DFT results

Within PET-OMAD-S (machine-learned potential), MgBeSi2As4 (space group I-4) is found to have a directionally averaged linear coefficient of thermal expansion (CTE) at 300 K of 4.020 10⁻⁶/K, a thermodynamic Grüneisen parameter γth at 300 K of 0.488, a Cp at 300 K of 172.40 J/(mol K) and an absolute entropy at 298.15 K of 213.52 J/(mol K).

wurtzite BP (space group P63mc) was studied in GGA-PBEsol, where its directionally averaged linear coefficient of thermal expansion (CTE) at 300 K equals 2.635 10⁻⁶/K, its thermodynamic Grüneisen parameter γth at 300 K equals 0.636, its Cp at 300 K equals 29.40 J/(mol K) and its absolute entropy at 298.15 K equals 20.20 J/(mol K). When BP (F-43m) is measured, the linear thermal expansion coefficient is 2.9 10⁻⁶/K (293 K) and the heat capacity is 31.34 J/(mol K) (300 K, handbook value). When BP (cubic, F-43m) is measured, the standard entropy is 6.4 cal/(mol K) (298 K).

Within r²SCAN, PdAlSn (space group F-43m) is found to have a directionally averaged linear coefficient of thermal expansion (CTE) at 300 K of 11.42 10⁻⁶/K, a thermodynamic Grüneisen parameter γth at 300 K of 1.882, a Cp at 300 K of 72.72 J/(mol K) and an absolute entropy at 298.15 K of 103.32 J/(mol K).

Within r²SCAN, chalcopyrite CuGaS2 is found to have a directionally averaged linear coefficient of thermal expansion (CTE) at 300 K of 8.624 10⁻⁶/K, a thermodynamic Grüneisen parameter γth at 300 K of 1.124, a Cp at 300 K of 90.36 J/(mol K) and an absolute entropy at 298.15 K of 117.56 J/(mol K). In the lab, it shows a linear thermal expansion coefficient of 7.7 10⁻⁶/K and a heat capacity of 89.2 J/(mol K) (single crystal).

Cu3PSe4 (space group P-43m) was studied in r²SCAN, where its directionally averaged linear coefficient of thermal expansion (CTE) at 300 K equals 11.62 10⁻⁶/K, its thermodynamic Grüneisen parameter γth at 300 K equals 1.290, its Cp at 300 K equals 192.40 J/(mol K) and its absolute entropy at 298.15 K equals 294.64 J/(mol K).

Ru (space group Fm-3m) was studied in GGA-PBEsol, where its directionally averaged linear coefficient of thermal expansion (CTE) at 300 K equals 7.484 10⁻⁶/K, its thermodynamic Grüneisen parameter γth at 300 K equals 2.569, its Cp at 300 K equals 24.66 J/(mol K) and its absolute entropy at 298.15 K equals 31.07 J/(mol K). In the lab, Ru (P63/mmc) shows a linear thermal expansion coefficient of 6.4 10⁻⁶/K (polycrystal, 298 K, CRC Handbook value). In the lab, Ru (hcp, P63/mmc) shows a heat capacity of 23.3 J/(mol K) (293 K) and a standard entropy of 28.9 J/(mol K) (298 K).

Within PET-OMAD-S (machine-learned potential), Cd3SnSe4 (space group Pm-3m) is found to have a directionally averaged linear coefficient of thermal expansion (CTE) at 300 K of 17.27 10⁻⁶/K, a thermodynamic Grüneisen parameter γth at 300 K of 1.864, a Cp at 300 K of 201.20 J/(mol K) and an absolute entropy at 298.15 K of 363.60 J/(mol K).

CsCl-type YCu was studied in r²SCAN, where its directionally averaged linear coefficient of thermal expansion (CTE) at 300 K equals 13.09 10⁻⁶/K, its thermodynamic Grüneisen parameter γth at 300 K equals 1.483, its Cp at 300 K equals 50.30 J/(mol K) and its absolute entropy at 298.15 K equals 85.96 J/(mol K).

Within PET-OMAD-S (machine-learned potential), B2 CoGa (space group Pm-3m) (at 6 gigapascals) is found to have a directionally averaged linear coefficient of thermal expansion (CTE) at 300 K of 11.11 10⁻⁶/K, a thermodynamic Grüneisen parameter γth at 300 K of 2.046, a Cp at 300 K of 46.82 J/(mol K) and an absolute entropy at 298.15 K of 55.38 J/(mol K).

B2 RhAl (space group Pm-3m) was studied in PET-OMAD-S (machine-learned potential), where its directionally averaged linear coefficient of thermal expansion (CTE) at 300 K equals 9.498 10⁻⁶/K, its thermodynamic Grüneisen parameter γth at 300 K equals 1.915, its Cp at 300 K equals 45.40 J/(mol K) and its absolute entropy at 298.15 K equals 51.02 J/(mol K).

Within PET-OMAD-S (machine-learned potential), antiperovskite Sc3CSn is found to have a directionally averaged linear coefficient of thermal expansion (CTE) at 300 K of 7.880 10⁻⁶/K, a thermodynamic Grüneisen parameter γth at 300 K of 1.230, a Cp at 300 K of 108.30 J/(mol K) and an absolute entropy at 298.15 K of 125.70 J/(mol K).

Within r²SCAN, half-Heusler TiPtGe (space group F-43m) is found to have a directionally averaged linear coefficient of thermal expansion (CTE) at 300 K of 6.889 10⁻⁶/K, a thermodynamic Grüneisen parameter γth at 300 K of 1.593, a Cp at 300 K of 69.90 J/(mol K) and an absolute entropy at 298.15 K of 90.66 J/(mol K).

CaMgCdSb2 (space group Cm) was studied in PET-OMAD-S (machine-learned potential), where its directionally averaged linear coefficient of thermal expansion (CTE) at 300 K equals 15.12 10⁻⁶/K, its thermodynamic Grüneisen parameter γth at 300 K equals 1.317, its Cp at 300 K equals 122.30 J/(mol K) and its absolute entropy at 298.15 K equals 205.25 J/(mol K).

Within LDA, Fe (space group Fm-3m) (remark: doubtful) is found to have a directionally averaged linear coefficient of thermal expansion (CTE) at 300 K of 8.532 10⁻⁶/K, a thermodynamic Grüneisen parameter γth at 300 K of 2.152, a Cp at 300 K of 24.10 J/(mol K) and an absolute entropy at 298.15 K of 25.72 J/(mol K). In experiments on Fe (Im-3m), the linear thermal expansion coefficient is 11.8 10⁻⁶/K (298 K, CRC Handbook value), the Grüneisen parameter is 1.6 (derived from expansion, compressibility and heat capacity) and the heat capacity is 25 J/(mol K). In experiments on Fe (α, Im-3m), the standard entropy is 6.52 cal/(mol K) (298 K).

RuIr3Ga4 (space group Im-3m) was studied in GGA-PBEsol, where its directionally averaged linear coefficient of thermal expansion (CTE) at 300 K equals 9.449 10⁻⁶/K, its thermodynamic Grüneisen parameter γth at 300 K equals 2.400, its Cp at 300 K equals 193.84 J/(mol K) and its absolute entropy at 298.15 K equals 269.76 J/(mol K).

Within r²SCAN, HfGe (space group Fm-3m) is found to have a directionally averaged linear coefficient of thermal expansion (CTE) at 300 K of 8.029 10⁻⁶/K, a thermodynamic Grüneisen parameter γth at 300 K of 1.499, a Cp at 300 K of 48.06 J/(mol K) and an absolute entropy at 298.15 K of 68.48 J/(mol K).

ZrGeO4 (space group I41/amd) was studied in r²SCAN, where its directionally averaged linear coefficient of thermal expansion (CTE) at 300 K equals 2.519 10⁻⁶/K, its thermodynamic Grüneisen parameter γth at 300 K equals 0.620, its Cp at 300 K equals 109.08 J/(mol K) and its absolute entropy at 298.15 K equals 102.60 J/(mol K).

Within GGA-PBEsol, B1 CsF is found to have a directionally averaged linear coefficient of thermal expansion (CTE) at 300 K of 34.68 10⁻⁶/K, a thermodynamic Grüneisen parameter γth at 300 K of 1.774, a Cp at 300 K of 51.30 J/(mol K) and an absolute entropy at 298.15 K of 92.40 J/(mol K). In the lab, it shows a linear thermal expansion coefficient of 32 10⁻⁶/K (NaCl type), a Grüneisen parameter of 1.49 (expansion), a heat capacity of 12.1 cal/(mol K) (298 K) and a standard entropy of 92.8 J/(mol K) (298.15 K, evaluated compilation).

Cd4As3P5 (space group P2) was studied in PET-OMAD-S (machine-learned potential), where its directionally averaged linear coefficient of thermal expansion (CTE) at 300 K equals 9.344 10⁻⁶/K, its thermodynamic Grüneisen parameter γth at 300 K equals 0.753, its Cp at 300 K equals 275.4 J/(mol K) and its absolute entropy at 298.15 K equals 410.5 J/(mol K).

Within PET-OMAD-S (machine-learned potential), MgAl2B6 (space group R-3m) is found to have a directionally averaged linear coefficient of thermal expansion (CTE) at 300 K of 11.63 10⁻⁶/K, a thermodynamic Grüneisen parameter γth at 300 K of 1.802, a Cp at 300 K of 144.81 J/(mol K) and an absolute entropy at 298.15 K of 102.51 J/(mol K).

Within PET-OMAD-S (machine-learned potential), CuAl (space group Pmma) is found to have a directionally averaged linear coefficient of thermal expansion (CTE) at 300 K of 21.70 10⁻⁶/K, a thermodynamic Grüneisen parameter γth at 300 K of 2.579, a Cp at 300 K of 48.14 J/(mol K) and an absolute entropy at 298.15 K of 59.72 J/(mol K). Experiment gives CuAl (C2/m) a linear thermal expansion coefficient of 11.9 10⁻⁶/K and a heat capacity of 48.2 J/(mol K) (298 K).

Pd3PtS4 (space group Fmmm) was studied in GGA-PBEsol, where its directionally averaged linear coefficient of thermal expansion (CTE) at 300 K equals 3.557 10⁻⁶/K, its thermodynamic Grüneisen parameter γth at 300 K equals 0.606, its Cp at 300 K equals 174.64 J/(mol K) and its absolute entropy at 298.15 K equals 224.72 J/(mol K).

Within PET-OMAD-S (machine-learned potential), In2BiP (space group P-4m2) is found to have a directionally averaged linear coefficient of thermal expansion (CTE) at 300 K of 3.462 10⁻⁶/K, a thermodynamic Grüneisen parameter γth at 300 K of 0.378, a Cp at 300 K of 95.00 J/(mol K) and an absolute entropy at 298.15 K of 169.36 J/(mol K).

Within PET-OMAD-S (machine-learned potential), antifluorite Na2Se (space group Fm-3m) is found to have a directionally averaged linear coefficient of thermal expansion (CTE) at 300 K of 31.21 10⁻⁶/K, a thermodynamic Grüneisen parameter γth at 300 K of 1.449, a Cp at 300 K of 74.94 J/(mol K) and an absolute entropy at 298.15 K of 113.34 J/(mol K).